NbYO3 (Pma2, #28) was studied in r2SCAN, where its atomic volume equals 12.7 Å³ per atom. Within r2SCAN, ordered SrZn2In1.5Ga0.5 (P-4m2, #115) is found to have an atomic volume of 23.1 Å³ per atom. Within r²SCAN+rVV10, CrCuTe4 (P2/m) (+1.5% biaxial strain in the (100) plane) is found to have an atomic volume of 26.6 Å³ per atom. La2SrO4 (Cmcm, #63) was studied in r2SCAN, where its atomic volume equals 17.4 Å³ per atom. Within r2SCAN, Cu3Ti (Fm-3m, #225) is found to have an atomic volume of 12.7 Å³ per atom. A substitutionally disordered alloy of ZnGeP1.5As0.5 (I-42d, #122) was studied in r2SCAN, where its atomic volume equals 20.5 Å³ per atom. Within r²SCAN+rVV10, Co(C4H6N8)(N3)2 (P-1, #2) is found to have an atomic volume of 9.9 Å³ per atom. Measurements on it find a volume of 10.53 Å³/atom (293 K, diffraction). GaNi8 (I4/mmm, #139) was studied in r2SCAN, where its atomic volume equals 10.8 Å³ per atom. Within r2SCAN, Au2CuF6 (C2/c, #15) is found to have an atomic volume of 14.7 Å³ per atom. Sc2AlTi2N3 (P63/mmc) was studied in r2SCAN, where its atomic volume equals 12.3 Å³ per atom. SnTi3 (Pm-3m, #221) was studied in PBEsol, where its atomic volume equals 17.4 Å³ per atom. SnO2 (C2/m) was studied in PBEsol, where its atomic volume equals 14.1 Å³ per atom. Experimentally, SnO2 (P42/mnm) has a volume of 11.92 Å³/atom (diffraction). BaSrCaMoO6 (F-43m) was studied in r2SCAN, where its atomic volume equals 14.4 Å³ per atom. Within LDA, AlCuAgIr (F-43m, #216) is found to have an atomic volume of 13.5 Å³ per atom. FeSiO3 (Pbca) was studied in PBE0, where its atomic volume equals 11.2 Å³ per atom. Experimentally, it has a volume of 10.94 Å³/atom (diffraction). Zr2Au2In (P4/mbm) was studied in r2SCAN, where its atomic volume equals 20.6 Å³ per atom.